Calculated properties

Within r2SCANh, LiScAuIn (space group F-43m) is found to have a calculated band gap of 0.61 eV. Within HSE, Pb2Ti3O8 (space group C2/m) is found to have a calculated band gap of 2.86 eV. Within r²SCAN, La2IrAu3Ga4 (space group P-4m2) is found to have an optical reflectivity R at 450 nm of 48 %, an optical reflectivity R at 550 nm of 54 %, an optical reflectivity R at 633 nm of 56 % and an optical reflectivity R at 650 nm of 56 %. Within PET-OMAD-S (machine-learned potential), monoclinic Ca4HfPtO8 (space group P2/m, No. 10) is found to have an atomic volume of 12.6 Å³ per atom. Within r²SCAN, tetragonal Ti5VIr2 (space group P-4m2, No. 115) is found to have a density of states at the Fermi level of 0.81 per eV per atom. Experiment gives SrAg2Si2 (I4/mmm) a volume of 20.11 Å³/atom (diffraction). tetragonal SrAg2Si2 (space group I4/mmm, No. 139) was studied in WC, where its atomic volume equals 19.8 Å³ per atom. orthorhombic CsMg2Zn2P3 (space group Pmmm, No. 47) was studied in r²SCAN, where its ⟨V_Bader⟩(Cs) equals 37.5 Å^3, its ⟨V_Bader⟩(Mg) equals 6.1 Å^3, its ⟨V_Bader⟩(Zn) equals 16.1 Å^3 and its ⟨V_Bader⟩(P) equals 34.6 Å^3. Conduction-band electrons in monoclinic AuGeAs (space group C2, No. 5) was studied in HSE06 with spin–orbit coupling, where its highest power factor normalised by the relaxation time at 300 K equals 19 ×10¹⁰ W/(m K² s), its highest power factor normalised by the relaxation time at 600 K equals 56 ×10¹⁰ W/(m K² s) and its highest power factor normalised by the relaxation time at 900 K equals 94 ×10¹⁰ W/(m K² s). Within rVV10, an isolated sheet of monoclinic hafnium triselenide (space group P21/m, No. 11) (1-layer slab) is found to have a cleavage energy E_cl of 0.40 J m-2. FePt(101) grown on IrO2(101) was studied in r2SCAN+rVV10, where its work of separation (WoS) equals 3.09 J m-2, its shortest interfacial contact distance equals 1.85 angstrom and its V_CPD equals -0.57 eV. orthorhombic ScCu2Si (space group Cmcm, No. 63) was studied in HSE (remark: doubtful: it includes the strain energy of another functional's geometry), where its ΔH_f equals -0.46 eV per atom. Within HSE, triclinic FeW4(N3)23NBr (space group P1, No. 1) is found to have a calculated band gap of 1.77 eV. Within r2SCAN+rVV10, monoclinic Al2O3(100) grown on Ta(110) (remark: this method missed its lab check) is found to have a bulk static dielectric constant of the film material along the film normal of 8.03 and a bulk high-frequency dielectric constant of the film material along the film normal of 3.01. Y2Au3Al6 (space group P-62m) was studied in r²SCAN (remark: metallic, and in good metals electrons carry most of the heat), where its K/μ equals 2.61, its longitudinal wave speed c_L equals 4.61 km/s, its transverse acoustic velocity equals 2.32 km/s, its average speed of sound equals 2.60 km/s, its Debye temperature equals 287 K and its minimum lattice thermal conductivity κ_min equals 0.71 W m⁻¹ K⁻¹. C4HCl2NO2 (space group P21/c) was studied in r2SCAN+rVV10, where its N 2p orbital occupancy per atom equals 3.9, its occupied N 2p band centre relative to the VBM equals -5.77 eV, its Cl 3p orbital occupancy per atom equals 5.0 and its occupied Cl 3p band centre relative to the VBM equals -3.08 eV. Within HSE, a Ga monovacancy (VGa) in orthorhombic NaLaGa4S8 (space group Fddd, No. 70) (site multiplicity 32, Wyckoff letter h, frac. coords 0.09 0.3 0.25) is found to have a (+/3+) CTL above the VBM of 0.64 eV, a (+/3+) CTL below the CBM of 2.59 eV, a (−/+) CTL above the VBM of 1.69 eV, a (−/+) CTL below the CBM of 1.53 eV, a (3−/−) CTL above the VBM of 2.14 eV and a (3−/−) CTL below the CBM of 1.08 eV. Within r2SCAN+rVV10, orthorhombic CaCeCuSe3 (space group Cmcm, No. 63) is found to have an average net Bader charge per Ca atom of 1.53 e, an average net Bader charge per Ce atom of 1.75 e, an average net Bader charge per Cu atom of 0.27 e and an average net Bader charge per Se atom of -1.18 e. Within EAM (force field), rhombohedral Zr7Ni6 (space group R-3m, No. 166) is found to have an elastic stiffness coefficient c44 of 13.45 GPa, a Poisson's ratio (Voigt–Reuss–Hill average) of 0.381, a longitudinal wave velocity of the polycrystalline aggregate of 4.595 km/s, an aggregate shear-wave velocity V_S of 2.017 km/s and a θ_D^el of 268.3 K. Within r2SCAN+U and PBEsol+U, Co2Mn3O8 (space group Pmn21) is found to have an ε_∞ of 8.34, an ionic contribution to the dielectric constant of 6.59, a RI of 2.89, a refractive index anisotropy (Δn) of 0.517, a sub-bandgap reflectance of 0.236 and an electronic polarisability of 22.3 Å³ per formula unit. Within r²SCAN, NbV2Mo (space group P4/mmm) is found to have a ΔH_f of -0.04 eV per atom. Within GGA-PBEsol, NaBa4CuC2O10 (space group I-42m) (at 12 GPa) is found to have a relative permittivity ε_r (electronic contribution, averaged over directions) of 4.014, a direction-averaged n(0) of 2.003 and a birefringence (n_e − n_o) of -0.057. orthorhombic Y2Ir3Sn5 (space group Cmc21, No. 36) was studied in r²SCAN, where its calculated band gap equals 0.00 eV. Within vdW-DF3-opt2, tetragonal W3NbGeSi7 (space group P4mm, No. 99) is found to have an atomic volume of 14.1 Å³ per atom. Within DD-RSH-CAM, an interstitial H atom (H_{i}) in monoclinic ordered ZrSe0.5S1.5 (space group C2/m, No. 12) is found to have a (0/+) CTL above the VBM of 1.49 eV and a (0/+) CTL below the CBM of 0.01 eV.